Computed values

## TaW₂Nb in No. 47
PET-OMAD-S (machine-learned potential) results
arithmetic mean of the Voigt and Reuss shear moduli: 66.14 GPa
E_Hill: 180.7 GPa
polycrystalline Poisson's ratio ν (Hill average): 0.366
longitudinal sound velocity v_l (polycrystalline): 4.403 km s⁻¹
transverse acoustic velocity v_T in polycrystalline form: 2.025 km s⁻¹
Debye temperature (elastic): 266.8 K

## MgZnTe₂ in No. 115
PET-OMAD-S (machine-learned potential) results
arithmetic mean of the Voigt and Reuss shear moduli: 16.04 GPa
E_Hill: 42.59 GPa
frequency of the highest optical mode at Γ in the computed cell: 270.0 1/cm
ZnTe–MgTe mixing energy (F4̄3m endmembers as reference): 17.35 meV atom⁻¹
polycrystalline Poisson's ratio ν (Hill average): 0.328
longitudinal sound velocity v_l (polycrystalline): 3.656 km s⁻¹

## B1 KF
GGA-PBE results
arithmetic mean of the Voigt and Reuss shear moduli: 16.78 GPa
E_Hill: 42.32 GPa
elastic constant C11: 60.43 GPa
elastic constant C12: 14.04 GPa
elastic constant C44: 13.48 GPa
measured: shear modulus = 16 GPa, Young's modulus = 42.58 GPa (NaCl structure, polycrystal, 298 K, Voigt-Reuss-Hill average of single-crystal constants, from single-crystal elastic constants), C11 = 67.06 GPa (single crystal, 240 K), C12 = 14.6 GPa (single crystal, 300 K), C44 = 12.32 GPa (single crystal, 300 K)

## dolomite CaMgC₂O₆, at p = 4 GPa
PET-OMAD-S (machine-learned potential) results
arithmetic mean of the Voigt and Reuss shear moduli: 47.42 GPa
E_Hill: 124.8 GPa
elastic constant C11: 229.5 GPa
elastic constant C12: 88.05 GPa
elastic constant C13: 77.39 GPa
elastic constant C33: 125.9 GPa
measured: CaMgC2O6 (R-3) at ambient pressure: C11 = 204.1 GPa (Brillouin scattering), C12 = 68.5 GPa (Brillouin scattering); CaMgC2O6 (dolomite, R-3) at ambient pressure: shear modulus = 45 GPa (isotropic polycrystal average), Young's modulus = 116.6 GPa, C13 = 57.4 GPa (298 K), C33 = 113 GPa (298 K)

## TiTaSi₂ in No. 123
MACE-MPA-0 (machine-learned potential) results
arithmetic mean of the Voigt and Reuss shear moduli: 76.77 GPa
E_Hill: 191.7 GPa
elastic constant C11: 226.4 GPa
elastic constant C12: 145.5 GPa
elastic constant C13: 9.66 GPa
elastic constant C33: 360.3 GPa

## fcc Au
PET-OMAD-S (machine-learned potential) results
arithmetic mean of the Voigt and Reuss shear moduli: 17.57 GPa
E_Hill: 50.86 GPa
elastic constant C11: 176.6 GPa
elastic constant C12: 152.9 GPa
elastic constant C44: 22.93 GPa
polycrystalline Poisson's ratio ν (Hill average): 0.447
measured: shear modulus = 28 GPa (hard), Young's modulus = 80 GPa (fcc, 298 K), C11 = 192.9 GPa (single crystal), C12 = 157 GPa (fcc), C44 = 42 GPa (fcc, 298 K), Poisson's ratio = 0.42 (fcc, as drawn)

## defect chalcopyrite HgGa2S4 in I-4
GGA-PBEsol results
arithmetic mean of the Voigt and Reuss shear moduli: 22.89 GPa
E_Hill: 57.94 GPa
elastic constant C11: 59.28 GPa
elastic constant C12: 27.56 GPa
elastic constant C13: 34.24 GPa
elastic constant C33: 60.79 GPa

## Rb₂BrCl in No. 123
GGA-PBEsol results
arithmetic mean of the Voigt and Reuss shear moduli: 7.58 GPa
E_Hill: 19.49 GPa
frequency of the highest optical mode at Γ in the computed cell: 105.6 1/cm
RbCl–RbBr mixing energy (Fm3̄m endmembers as reference): 8.440 meV atom⁻¹
polycrystalline Poisson's ratio ν (Hill average): 0.285
longitudinal sound velocity v_l (polycrystalline): 2.829 km s⁻¹

## zinc blende CdS
GGA-PBEsol results
arithmetic mean of the Voigt and Reuss shear moduli: 17.50 GPa
E_Hill: 47.94 GPa
elastic constant C11: 74.14 GPa
elastic constant C12: 54.88 GPa
elastic constant C44: 26.09 GPa
measured: CdS (P63mc): Young's modulus = 45 GPa; CdS (hexagonal, P63mc): shear modulus = 15 GPa (polycrystal, 293 K)

## Cs2SnBr2Cl4 in I4/mmm
GGA-PBEsol results
arithmetic mean of the Voigt and Reuss shear moduli: 6.22 GPa
E_Hill: 15.72 GPa
frequency of the highest optical mode at Γ in the computed cell: 285.1 1/cm
polycrystalline Poisson's ratio ν (Hill average): 0.264
longitudinal sound velocity v_l (polycrystalline): 2.224 km s⁻¹
transverse acoustic velocity v_T in polycrystalline form: 1.259 km s⁻¹

## h-BN
rev-vdW-DF2 results
arithmetic mean of the Voigt and Reuss shear moduli: 92.91 GPa
E_Hill: 227.8 GPa
elastic constant C11: 882.3 GPa
elastic constant C12: 200.4 GPa
elastic constant C13: -2.79 GPa
measured: Young's modulus = 33.9 GPa (hexagonal, ceramic, 297 K, hot-pressed, 97% BN, perpendicular to molding pressure), C11 = 811 GPa (hexagonal layered, inelastic x-ray scattering), C12 = 150 GPa (hexagonal, pyrolytic); BN (cubic, F-43m): shear modulus = 409 GPa (isotropic average)

## GeSiO₄ in No. 82
GGA-PBEsol results
arithmetic mean of the Voigt and Reuss shear moduli: 23.14 GPa
E_Hill: 53.82 GPa
elastic constant C11: 68.39 GPa
elastic constant C12: -16.61 GPa
elastic constant C13: 20.80 GPa

## galena (PbS)
GGA-PBEsol results
arithmetic mean of the Voigt and Reuss shear moduli: 32.99 GPa
E_Hill: 83.64 GPa
elastic constant C11: 148.6 GPa
elastic constant C12: 15.69 GPa
elastic constant C44: 19.79 GPa
frequency of the highest optical mode at Γ in the computed cell: 114.7 1/cm
measured: shear modulus = 32.6 GPa (galena, isotropic mean value for mineral), Young's modulus = 83.3 GPa (galena, isotropic mean value for mineral), C11 = 124 GPa (galena, 298 K), C12 = 28.9 GPa (galena, 298 K), C44 = 23 GPa (300 K)

## Li₂CuPb in No. 216, at the lattice parameters of Li₂CuSn
PET-OMat-S (machine-learned potential) results
arithmetic mean of the Voigt and Reuss shear moduli: 28.60 GPa
E_Hill: 74.42 GPa
elastic constant C11: 78.56 GPa
elastic constant C12: 54.11 GPa
elastic constant C44: 49.94 GPa
polycrystalline Poisson's ratio ν (Hill average): 0.301

## L12 AgPt₃ in No. 221
PET-OMAD-S (machine-learned potential) results
arithmetic mean of the Voigt and Reuss shear moduli: 64.84 GPa
E_Hill: 177.1 GPa
frequency of the highest optical mode at Γ in the computed cell: 202.4 1/cm
mixing energy relative to Pt and Ag in the Fm3̄m structure: 29.05 meV atom⁻¹
polycrystalline Poisson's ratio ν (Hill average): 0.365
longitudinal sound velocity v_l (polycrystalline): 4.025 km s⁻¹

## Cs₂PdC₂ in No. 164
PET-OMAD-S (machine-learned potential) results
arithmetic mean of the Voigt and Reuss shear moduli: 11.68 GPa
E_Hill: 31.23 GPa
elastic constant C11: 31.58 GPa
elastic constant C12: 18.28 GPa
elastic constant C13: 10.66 GPa
elastic constant C33: 217.3 GPa

## zinc blende BeTe
PET-OMAD-S (machine-learned potential) results
arithmetic mean of the Voigt and Reuss shear moduli: 38.52 GPa
E_Hill: 94.69 GPa
elastic constant C11: 94.39 GPa
elastic constant C12: 40.23 GPa
elastic constant C44: 48.78 GPa
polycrystalline Poisson's ratio ν (Hill average): 0.229
measured: BeTe (F-43m): C11 = 89 GPa (film, Raman frequencies of folded acoustic phonons)

## TaRuSb in No. 216
GGA-PBEsol results
arithmetic mean of the Voigt and Reuss shear moduli: 75.54 GPa
E_Hill: 200.7 GPa
elastic constant C11: 293.1 GPa
elastic constant C12: 145.3 GPa
elastic constant C44: 76.66 GPa

## K₂BrF in No. 123
GGA-PBEsol results
arithmetic mean of the Voigt and Reuss shear moduli: 10.50 GPa
E_Hill: 26.61 GPa
frequency of the highest optical mode at Γ in the computed cell: 196.4 1/cm
polycrystalline Poisson's ratio ν (Hill average): 0.268
longitudinal sound velocity v_l (polycrystalline): 3.605 km s⁻¹
transverse acoustic velocity v_T in polycrystalline form: 2.030 km s⁻¹

## NbFeSb in No. 216
GGA-PBEsol results
arithmetic mean of the Voigt and Reuss shear moduli: 87.18 GPa
E_Hill: 225.9 GPa
elastic constant C11: 341.5 GPa
elastic constant C12: 105.2 GPa
elastic constant C44: 71.01 GPa

## zinc-blende InAs in F-43m, at 3 GPa
PET-OMAD-S (machine-learned potential) results
arithmetic mean of the Voigt and Reuss shear moduli: 24.99 GPa
E_Hill: 66.69 GPa
elastic constant C11: 87.38 GPa
elastic constant C12: 56.97 GPa
elastic constant C44: 34.86 GPa
polycrystalline Poisson's ratio ν (Hill average): 0.334
measured: InAs (F-43m) at ambient pressure: shear modulus = 28 GPa, Young's modulus = 76 GPa (polycrystal), C12 = 45.26 GPa (single crystal, 293 K), C44 = 39.6 GPa, Poisson's ratio = 0.282 (isotropic average of measured elastic constants); InAs (zinc blende, F-43m) at ambient pressure: C11 = 83.29 GPa (300 K)

## L12 HfAl₃ in No. 221
DFT-LDA results
arithmetic mean of the Voigt and Reuss shear moduli: 72.38 GPa
E_Hill: 179.8 GPa
elastic constant C11: 196.9 GPa
elastic constant C12: 75.68 GPa
elastic constant C44: 81.49 GPa
polycrystalline Poisson's ratio ν (Hill average): 0.242

## C in No. 227, at p = 3 GPa
GGA-PBE results
arithmetic mean of the Voigt and Reuss shear moduli: 526.5 GPa
E_Hill: 1132 GPa
elastic constant C11: 1067 GPa
elastic constant C12: 132.8 GPa
elastic constant C44: 570.2 GPa
measured: C (cubic, Fd-3m) at ambient pressure: C12 = 125 GPa (single crystal); C (diamond, Fd-3m) at ambient pressure: shear modulus = 535.7 GPa (isotropic polycrystal average), Young's modulus = 1200 GPa (approximate value), C11 = 1076 GPa (300 K), C44 = 576 GPa (single crystal, 298 K, adiabatic)

## ScInN₂ in No. 160
PET-MAD-S 1.6 (machine-learned potential) results
arithmetic mean of the Voigt and Reuss shear moduli: 48.46 GPa
E_Hill: 129.9 GPa
elastic constant C11: 223.3 GPa
elastic constant C12: 103.1 GPa
elastic constant C13: 82.46 GPa
elastic constant C33: 234.1 GPa